Computed values

With r²SCAN, we obtain for V4Pt5Zn (P4/mmm, #123) an atomic volume of 14.2 Å³ per atom.
With r²SCAN, we obtain for β-iron monoboride (Pnma, #62) an atomic volume of 8.1 Å³ per atom. As measured, FeB (Pnma) has a volume of 8.23 Å³/atom (300 K, diffraction).
With r²SCAN, we obtain for ordered Ti0.5Zr1.5Ga (Fmm2, #42) an atomic volume of 19.4 Å³ per atom.
Calculations on TiRhCoGa (F-43m, #216) with GGA-PBEsol yield an atomic volume of 13.0 Å³ per atom.
Calculations on Zr3In2Si (P4/mmm, #123) with GGA-PBEsol yield an atomic volume of 19.9 Å³ per atom.
Calculations on OsRuFe2P8 (C2/m) (-1% uniaxial strain along [001]) with GGA-PBEsol yield an atomic volume of 13.3 Å³ per atom.
Calculations on AgS (C2/m, #12) with r2SCAN+rVV10 yield an atomic volume of 20.7 Å³ per atom.
Calculations on Zr2S (P63/mmc, #194) (uniaxial [0001] strain of -1.5%) with PET-OMAD-S (machine-learned potential) yield an atomic volume of 19.6 Å³ per atom.
Calculations on V7Ru (I4/mmm, #139) (uniaxial [001] strain of -4.5%) with r2SCAN+rVV10 yield an atomic volume of 12.9 Å³ per atom.
Calculations on Cd2HgSe2Te (Cm, #8) with r²SCAN yield an atomic volume of 31.1 Å³ per atom.
Calculations on HfV2H4 (I41/a, #88) with GGA-PBEsol yield an atomic volume of 8.0 Å³ per atom.
With r²SCAN, we obtain for FeCo2Sn3 (Pmma, #51) an atomic volume of 17.5 Å³ per atom.
Calculations on Fe2NiB (I-4, #82) (uniaxial [100] strain of +3%) with GGA-PBEsol yield an atomic volume of 9.2 Å³ per atom.
With TPSS, we obtain for CaPtGeSi2 (Fmm2, #42) an atomic volume of 18.5 Å³ per atom.
Calculations on Pb2PuI6 (C2/m, #12) with r2SCAN+rVV10 yield an atomic volume of 42.4 Å³ per atom.
Calculations on HfAlGe (Cmcm, #63) with r²SCAN yield an atomic volume of 17.7 Å³ per atom.
Calculations on Ta4ZrRh (P4/mmm, #123) with r2SCAN+SOC yield an atomic volume of 18.0 Å³ per atom.
With r2SCAN+rVV10, we obtain for Rb2BiPuS4 (P2/m) an atomic volume of 28.4 Å³ per atom.
Calculations on chromium diarsenide (Cmc21, #36) with GGA-PBEsol yield an atomic volume of 15.0 Å³ per atom.
Calculations on rubidium phosphide (P6/mmm, #191) with DFT-LDA yield an atomic volume of 49.9 Å³ per atom.
Calculations on CaMgAu2 (P4/mmm) with HSE03 yield an atomic volume of 21.0 Å³ per atom.
Calculations on Ca6Ga2Bi (Immm) with r²SCAN yield an atomic volume of 31.5 Å³ per atom.
Calculations on YMnNi4 (F-43m, #216) with r²SCAN yield an atomic volume of 13.6 Å³ per atom.
Calculations on Cs3Ag2PuBr9 (P-3m1, #164) with r2SCAN+rVV10 yield an atomic volume of 34.4 Å³ per atom.